Task: estimate the r²SCAN result for hexagonal CaAgP (space group P63/mmc, hexagonal).
Answer: computed smallest direct gap 0.583 eV

Task: estimate the M08-SO result for tetragonal lithium phosphate (space group I-42m, tetragonal).
Answer: computed smallest direct gap 11.28 eV
As measured, Li3PO4 (Pnma) has an optical gap of 8.16 eV (single crystal, 293 K, optical absorption edge at K = 100 cm-1).

Task: estimate the r²SCAN result for cubic Cs2RbInF6 (space group Fm-3m, cubic).
Answer: computed smallest direct gap 6.595 eV

Task: estimate the r²SCANh result for hexagonal KScPo2 (space group P63/mmc, hexagonal).
Answer: computed smallest direct gap 1.977 eV